Simulation summary

Formula & Space group & Case & experimental value & Theory & Result \\
\hline
Hf2N2Se & Immm & (100) surface, 3.6 Å film & - & r²SCAN & calculated bandgap 1.8 eV \\
lanthanum lutetium oxide (LaLuO$_{3}$) & R$\bar{3}$ & - & LaLuO3 (Pnma): optical gap = 5.6 eV (at an unstated temperature, on a single crystal); LaLuO3 (perovskite, Pnma): optical gap = 5.6 eV & HSE & calculated minimum direct band gap 5.82 eV; calculated E$_{g}$^SOC 5.28 eV \\